First-principles data

## Cs2TlFeO4 (space group I-4)
HSE results
calculated smallest direct band-gap energy E$_{g}$,dir: 2.90 eV
calculated band gap with SOC: 2.81 eV

## monoclinic LaTiNbO$_{6}$ (space group C2)
HSE results
calculated smallest direct band-gap energy E$_{g}$,dir: 5.07 eV
calculated band gap with SOC: 4.92 eV

## monoclinic Sr$_{2}$Mg$_{2}$As$_{3}$ (space group C2/m)
HSE results
calculated smallest direct band-gap energy E$_{g}$,dir: 1.10 eV
calculated band gap with SOC: 1.00 eV

## orthorhombic Ba$_{2}$YInTe$_{5}$ (space group Cmc2$_{1}$), r2SCAN+rVV10 optimized structure
mTASK results
calculated smallest direct band-gap energy E$_{g}$,dir: 1.78 eV
measured: band gap 1.36 eV (powder, diffuse reflectance)

## monoclinic CoHfF$_{6}$ (space group C2/m)
HSE results
calculated smallest direct band-gap energy E$_{g}$,dir: 5.21 eV
calculated band gap with SOC: 5.20 eV

## cubic Ba$_{2}$BiScO$_{6}$ (space group Fm-3m)
GW (G0W0@r²SCAN) results
calculated smallest direct band-gap energy E$_{g}$,dir: 3.83 eV
spectral weight of the quasiparticle peak at the VBM: 0.75
QP weight at the CBM: 0.80
calculated band gap with SOC: 3.86 eV
calculated lowest direct bandgap including spin-orbit interaction: 3.86 eV

## orthorhombic Sr$_{2}$GeO$_{4}$ (space group Fddd)
HSE results
calculated smallest direct band-gap energy E$_{g}$,dir: 5.35 eV

## Ruddlesden-Popper Ba2SnO4 (space group I4/mmm)
HSE results
calculated smallest direct band-gap energy E$_{g}$,dir: 4.80 eV

## orthorhombic NaLiTcO$_{4}$ (space group Cmcm)
HSE results
calculated smallest direct band-gap energy E$_{g}$,dir: 2.04 eV

## rhombohedral HgGa$_{4}$Sb$_{4}$Te (space group R3m)
HSE results
calculated smallest direct band-gap energy E$_{g}$,dir: 0.56 eV
calculated band gap with SOC: 0.28 eV

## trigonal KAlMo$_{2}$O$_{8}$ (space group P-3m1)
HSE results
calculated smallest direct band-gap energy E$_{g}$,dir: 5.42 eV
calculated band gap with SOC: 5.41 eV

## monoclinic NaAm$_{3}$Ti$_{2}$Sb$_{2}$O$_{14}$ (space group C2/m)
HSE results
calculated smallest direct band-gap energy E$_{g}$,dir: 2.28 eV

## monoclinic CsGaSe$_{3}$ (space group P2$_{1}$/c)
HSE results
calculated smallest direct band-gap energy E$_{g}$,dir: 2.80 eV
measured: band gap 2.17 eV (monoclinic, one-dimensional chains with diselenide units, powder, UV/vis diffuse reflectance)

## monoclinic Sr$_{2}$SnS$_{4}$ (space group P2$_{1}$/c)
r²SCAN+rVV10 results
calculated smallest direct band-gap energy E$_{g}$,dir: 2.32 eV
calculated band gap with SOC: 2.32 eV

## rhombohedral Na$_{3}$Ag$_{3}$W$_{2}$O$_{6}$F$_{6}$ (space group R-3)
HSE results
calculated smallest direct band-gap energy E$_{g}$,dir: 4.31 eV
calculated band gap with SOC: 3.97 eV
calculated lowest direct bandgap including spin-orbit interaction: 4.21 eV

## orthorhombic BeGeN$_{2}$ (space group Pna2$_{1}$)
HSE results
calculated smallest direct band-gap energy E$_{g}$,dir: 5.03 eV
calculated band gap with SOC: 5.03 eV
measured: BeGeN2 (Pmc21): band gap 4.9 eV (powder, diffuse reflectance)